Computed values

Li5PS4F2 (Amm2)
functional: r2SCAN shifted to the HSE06 gap
E_onset (direct absorption, α = 1/μm): 3.73 eV
calculated onset–gap separation (E_onset − E_gap): 0.41 eV
E_onset (direct absorption, α = 10/μm): 4.66 eV
coefficient of direct absorption for 589 nm light: 0.00 per μm
ideal PCE at 0.5 μm absorber thickness (direct transitions only): 0.6 %

zinc-blende CdS
functional: DFT (r2SCAN)
shear modulus G: 17.1 GPa
Young's modulus E: 46.8 GPa
Poisson's ratio σ: 0.37
density: 4.72 g/cm3
bulk modulus under hydrostatic loading: 60.5 GPa
universal anisotropy index A^U: 1.4
observed: density 4.835 g/cm³ (sphalerite, 298 K, X-ray density); CdS (P63mc): shear modulus 15 GPa, Young's modulus 45 GPa, Poisson's ratio 0.364 (isotropic average of measured elastic constants); CdS (wurtzite, P63mc): bulk modulus 62.7 GPa

BeMg2SeS2 (Cm)
functional: DFT (r2SCAN)
directional harmonic mean hole mass ⟨1/m_h*⟩⁻¹: 0.690 m_e

MoCrP2 (P63/mmc)
functional: DFT (r2SCAN)
volume dependence of the magnetic moment, ∂ln m/∂ln V: 1.95
bulk modulus under hydrostatic loading: 133 GPa